Calculated properties

We ran PET-OMAD-S (machine-learned potential) on Cu2HgGeSe2Te2 (space group Fmm2) (remark: without LO-TO splitting) and found that its maximum zone-center phonon frequency (no LO-TO splitting) is 234 cm^-1.
We ran r²SCAN on CuHoAs2 (space group P4/nmm) (remark: 4f moments left out) and found that its magnetic moment is 0.00 Bohr magnetons per atom.
We ran PBEsol on SiCO2Cl (space group C2/m) and found that its volume is 20.8 A^3/atom.
We ran TM on calcite-type GaBO3 and found that its volume is 8.7 A^3/atom. Experiment gives it a volume of 8.53 Å³/atom (100 K, diffraction).
When CsAgPdF6 (space group P312) is calculated with r²SCAN, the electron DOS mass mde is 10 m₀, the effective density of states in the conduction band at 300 K is 8.1e+20 per cm³, the gap to the next-higher conduction band is 0.04 eV, the effective hole mass for density of states calculations is 45 m₀, the effective valence band density of states (300 K) is 7.7e+21 per cm³ and the energy separation ΔE to the next valence band is 0.00 eV.
We ran r2SCAN+rVV10 on MoWTe2S2 (space group P-6m2) and found that its Te 5p orbital occupancy per atom is 4.0, its band center ε_5p − EF of occupied Te states is -3.40 eV, its S 3p orbital occupancy per atom is 4.4 and its band center ε_3p − EF of occupied S states is -4.76 eV.
We ran r²SCAN on HgSc3C (space group Pm-3m) and found that its E_f is -0.67 eV/atom.
When AlLiSi2O6 (space group C2/c) is calculated with r2SCANh, the volume is 9.7 A^3/atom. Experiment gives AlLiSi2O6 (C2/c) a volume of 9.74 Å³/atom (diffraction).
We ran r2SCAN+rVV10 on the (100) YTlCs2Br6 surface (space group Fm-3m) (remark: perhaps lowered by a distortion) and found that its surface energy per unit area is 0.19 J/m².
When Mg4ZnO5 (space group I4/m) (+1.5% biaxial strain in the (100) plane) is calculated with r²SCAN, the length of lattice vector c is 4.272 angstrom, the mass density is 4.227 g cm⁻³, the mean nearest-neighbour distance is 2.082 angstrom, the shortest Zn–neighbor distance in the first coordination shell is 2.116 angstrom, the maximum distance from Zn to its first-shell neighbors is 2.175 angstrom and the out-of-plane strain normal to (100) is -0.960 %.
We ran HISS on Zr3O4 (space group I4/mmm) and found that its volume is 12.1 A^3/atom.
We ran r2SCAN+rVV10 on calcium oxide (100) (Fm-3m) covered by dimolybdenum nitride (001) (I41/amd) and found that its shortest interatomic distance across the interface is 2.31 angstrom and its interfacial dipole energy is 2.36 eV.
When C18H13BrN2O2 (space group Pc) is calculated with r2SCAN+rVV10, the C 2p orbital occupancy per atom is 2.7, the centroid of the occupied C 2p PDOS (E_VBM = 0) is -5.40 eV, the H 1s orbital occupancy per atom is 0.7, the centroid of the occupied H 1s PDOS (E_VBM = 0) is -6.69 eV, the O 2p orbital occupancy per atom is 4.6 and the centroid of the occupied O 2p PDOS (E_VBM = 0) is -4.55 eV.
When TlNa2K3Cl6 (space group C2/m) is calculated with HSE06, the calculated Eg is 4.99 eV.
We ran r2SCAN+rVV10 shifted to the HSE06 gap on C14H14CdN4O4 (space group Iba2) and found that its direct absorption onset at α = 1 μm⁻¹ is 3.92 eV, its calculated E_onset − Eg is 0.01 eV, its direct absorption onset at α = 10 μm⁻¹ is 3.93 eV, its absorption coefficient at 589 nm from direct transitions is 0.00 per μm and its photovoltaic efficiency limit of a 0.5 μm film from direct optical transitions is 0.1 %.
We ran r2SCAN with HSE06 band edges on the point defect H(i) in CdSiP2 (space group I-42d) (at the chemical potential limit most favorable to the defect) and found that its formation energy ΔEf with the Fermi level at the center of the bandgap is 1.48 eV.
When Sr2AgP (space group R-3m) is calculated with r2SCAN+rVV10, the elastic stiffness C11 is 61.5 GPa, the elastic stiffness C12 is 18.0 GPa, the elastic stiffness C13 is 20.6 GPa, the elastic stiffness C33 is 34.8 GPa, the elastic stiffness C44 is 20.5 GPa and the elastic stiffness C14 is 7.8 GPa.
We ran PBEsol on the neutral point defect Va(Pt) in Pd2PtZr (space group P4/mmm) (32-atom host supercell) (remark: doubtful: the average over energy may be far from the value at the Fermi level itself, and can even change the other way) and found that its average DOS within approximately ±0.4 eV of the Fermi level is 0.472 states/eV per atom.
When FrYSe2O8 (space group P-3) is calculated with r²SCAN, the Bader volume averaged over Fr sites is 42.2 Å^3, the Bader volume averaged over Y sites is 12.7 Å^3, the Bader volume averaged over Se sites is 8.5 Å^3 and the Bader volume averaged over O sites is 18.7 Å^3.
When the point defect Ni(In) in In2CaO4 (space group Fd-3m) is calculated with r2SCAN with HSE06 band edges, the donor level (+1/0) above Ev is 1.84 eV, the donor level (+1/0) below Ec is 1.72 eV, the acceptor level (0/−1) above Ev is 2.32 eV and the acceptor level (0/−1) below Ec is 1.24 eV.
When beta-GaTe is calculated with r2SCAN+rVV10, the elastic compliance sum S11 + S12 at 0 K is 10.4 1/TPa, the compliance coefficient S13 (0 K) is -2.91 1/TPa and the compliance coefficient S33 (0 K) is 35.9 1/TPa.
When Cu2TiP2 (space group P-3m1) is calculated with r²SCAN, the temperature coefficient of resistivity at 300 K is 0.39 % per K, the resistivity ρ at T = 77 K is 3.3 μΩ·cm, the ρ_wire (8 nm, 300 K, best of three axes) is 49 μΩ·cm, the electronic mean free path λ at T = 300 K weighted by contribution to the current is 13 nm, the Drude lifetime τD at T = 300 K is 27 fs and the electronic thermal conductivity from the Wiedemann–Franz law at 300 K is 25 W/m-K.
We ran r²SCAN on Co3Cs2S4 (space group Ibam) (temperature: 300 K) and found that its median MFP of heat-carrying phonons is 16 nm, its median heat-carrier speed is 1.8 km s⁻¹ and its median relaxation time of heat-carrying phonons is 9.5 ps.
We ran r²SCAN on AlV6Ge (space group Pm-3) and found that its unscreened intraband plasma energy is 3.40 eV, its position of the lowest plasmon resonance is 19.65 eV, its −ε1/ε2 at 633 nm is 0.04, its solar absorptivity of the opaque material is 37 %, its VLT (10 nm film) is 15 % and its mean imaginary dielectric constant ε₂ due to interband transitions at wavelengths of 800 to 2500 nm is 44.